- CrZnP2O7 (P-1, no. 2): r2SCAN+U θCW 0.57 K
- Zr4CuInC2 (P-6m2): r2SCAN meta-GGA density of states at the Fermi energy 0.60 per eV per atom
- Li-Rh-Ga compound Li2RhGa (F-43m, no. 216), compare: elements: RPBE V_RPBE 13.91 Å3/atom, ΔEf (RPBE) -0.458 eV per atom [observed: volume 13.72 Å³/atom (diffraction)]
- orthorhombic Sb2Se3(101) on cubic Cu3TaS4(110): r2SCAN+rVV10 with HSE06 band edges valence band offset Ev(Sb2Se3) − Ev(Cu3TaS4) -0.29 eV, conduction band offset Ec(Sb2Se3) − Ec(Cu3TaS4) -1.79 eV
- HRhTe2 (Pmn21, no. 31): DFT-LDA E_form -0.16 eV per atom
- V3Mn2Fe (P4/mmm): MACE-MPA-0 (machine-learned potential) elastic tensor component C44 88.34 GPa, Poisson's ratio (Voigt–Reuss–Hill average) 0.308, longitudinal wave velocity of the polycrystalline aggregate 6.959 km s⁻¹, speed of sound (shear waves, polycrystal) 3.664 km s⁻¹, elastic-constant Debye temperature TD 535.0 K
- rubidium calcium thulium bromide (RbCaTmBr6) (P-31c, no. 163): r2SCAN+rVV10 (remark: 4f levels left out) calculated direct gap Eg^dir 5.30 eV
- copper iron sulfide (CuFeS2) (I-42d, no. 122), (1 0 1) facet, outermost layer Cu, subsurface S and Cu, from the bulk band edges: HSE06 hybrid DFT surface ionization energy 6.36 eV
- strontium zinc antimonide (SrZn2Sb2) (P-3m1, no. 164), Ho_Sr defect, at the chemical potential limit most favorable to the defect: r2SCAN+rVV10 with HSE06 band edges defect formation enthalpy with the Fermi energy at midgap 0.68 eV
- silver palladium chromium oxide (Ag2PdCr2O6) (C2/m, no. 12): r2SCAN+U net spin moment 0.00 Bohr magnetons per atom
- AgHfB2O6 (C2/c, no. 15): r2SCAN meta-GGA EFG tensor eigenvalue Vzz for B 2.65 ×10²¹ V/m², EFG asymmetry parameter η at the B site 0.19, absolute value of eQV_zz/h at the boron nucleus 2.60 MHz, highest nuclear quadrupole resonance frequency of boron 1.31 MHz
- In4As3Bi (P-43m, no. 215): revTPSS V/N 30.9 Å3/atom
- Cr-Ru-Al compound CrRu4Al3 (I4/mmm, no. 139): r2SCAN meta-GGA avg. Bader charge (Cr) 0.90 e, avg. Bader charge (Ru) -1.78 e, avg. Bader charge (Al) 2.07 e
- indium tin tantalum oxide (InSnTaO6) (P321, no. 150): DD-r2SCANH with spin-orbit coupling DD-r2SCANH minimum direct gap minus fundamental gap 0.04 eV
- NbBr3Cl (C2/m, no. 12): r2SCAN meta-GGA electronic band gap at the r2SCAN level without SOC 1.07 eV
- RbMgCO3F (P-62m, no. 189): r2SCAN meta-GGA maximum thickness-shear electromechanical coupling coefficient k² 0.3 %, thin-film piezo coefficient e31f (max.) 0.13 C m⁻², energy harvesting figure of merit in the optimum orientation 0.28 GPa
- GaIn3TeSe2S (Pm, no. 6): optB88-vdW E_form -0.48 eV per atom
- Ba-Cu-Ag compound Ba8Cu2Ag (C2/m, no. 12): r2SCAN meta-GGA energy above the convex hull 90 meV per atom, atomisation energy per atom 2.42 eV per atom, crystallographic density Dx 3.87 g cm⁻³
- δ-NbN(100)/CsCl-type PrHg(100) interface: r2SCAN+rVV10 interface separation energy 1.99 J m-2, shortest interatomic distance across the interface 2.48 Å, work function difference (NbN minus PrHg) 0.18 eV
- iron aluminum germanide (Fe2AlGe) (Pm-3m, no. 221): r2SCAN meta-GGA average spin moment per Fe atom including induced moments 1.2 μB
- Rb2LiNd(BO3)2 (Pbcm): r2SCAN meta-GGA ⟨V_Bader⟩(Rb) 25.0 Å^3, ⟨V_Bader⟩(Li) 2.9 Å^3, ⟨V_Bader⟩(Nd) 16.4 Å^3, ⟨V_Bader⟩(B) 1.6 Å^3, ⟨V_Bader⟩(O) 17.0 Å^3
- silver gold aluminum oxide (AgAuAl2O4) (P-6m2, no. 187), conduction electrons: r2SCAN+SOC (remark: The undoped crystal's own electrons and holes change the coefficient by 10 μV/K or more up to 10¹⁸ per cm³ at 600 K and up to 10¹⁹ at 900 K, and the second set's often at heavier doping and lower temperature too. Those values hang on the gap, and on giving electrons and holes the same relaxation time. r2SCAN usually makes a gap too narrow. HSE06 gives these bands a gap of 1.36 eV) S at carrier concentration 1e+18 cm⁻³ and T = 600 K -465 μV K⁻¹, S at carrier concentration 1e+19 cm⁻³ and T = 600 K -351 μV K⁻¹, S at carrier concentration 1e+20 cm⁻³ and T = 600 K -168 μV K⁻¹
- Ag-Al compound AgAl2 (Pmmn, no. 59): r2SCAN meta-GGA ⟨V_Bader⟩(Ag) 19.8 Å^3, ⟨V_Bader⟩(Al) 14.5 Å^3
- potassium sodium chromium hydride (KNa2CrH6) (P21/c, no. 14): r2SCAN meta-GGA net spin moment 0.30 Bohr magnetons per atom
- Ta3Mo2Cr3N4 (P4mm): PBEsol+DMFT largest paramagnetic-state d-shell local moment at long times 2.104 μB, largest instantaneous d-electron local moment 2.673 μB
- Hg3CdSTe3 (Amm2, no. 38): PET-OMAD-S (machine-learned potential) E_form -0.20 eV per atom
- Li2V3WN6 (C2/m): r2SCAN meta-GGA saturation magnetisation μ_0M_s 0.085 T, electron spin polarisation at εF -38 %
- a-SnO (atomic ratio Sn:O = 33.3:66.7), O_i defect, mean across sites: r2SCAN meta-GGA (remark: the same calculation in HSE06 failed its lab check; a learned potential made the glass) charge-state transition level (+/0) referenced to the VBM 0.58 eV, charge-state transition level (0/-) referenced to the VBM 1.27 eV, charge-state transition level (-/2-) referenced to the VBM 0.75 eV, charge-state transition level (0/2-) referenced to the VBM 1.01 eV
- AlB2-type TaB2: r2SCAN meta-GGA bulk modulus K 317 GPa [observed: bulk modulus 336.3 GPa (AlB2-type hexagonal, powder, equation of state from high-pressure X-ray diffraction)]
- CoGaCrO4 (P4122): r2SCAN+U Co–O nearest-neighbor distance 1.99 Å, Ga–O nearest-neighbor distance 1.99 Å, Cr–O nearest-neighbor distance 2.00 Å
- Hf2CuIn (P4/mmm): r2SCAN-L E_form -0.11 eV per atom
- zirconium tungsten nitride (Zr3WN6) (Cmc21, no. 36), conduction electrons: HSE06+SOC S at carrier concentration 1e+18 cm⁻³ and T = 600 K -659 μV K⁻¹, S at carrier concentration 1e+19 cm⁻³ and T = 600 K -462 μV K⁻¹, S at carrier concentration 1e+20 cm⁻³ and T = 600 K -269 μV K⁻¹, S at carrier concentration 1e+21 cm⁻³ and T = 600 K -109 μV K⁻¹